Task: estimate the r2SCAN meta-GGA result for shandite Ni3Sn2S2.
Answer: resistivity at 300 K (a) 29 μΩ cm and resistivity at 300 K (c) 71 μΩ cm
When it is measured, the resistivity is 40 μΩ cm (polycrystal, 98% dense, 300 K, Linseis LSR3-800).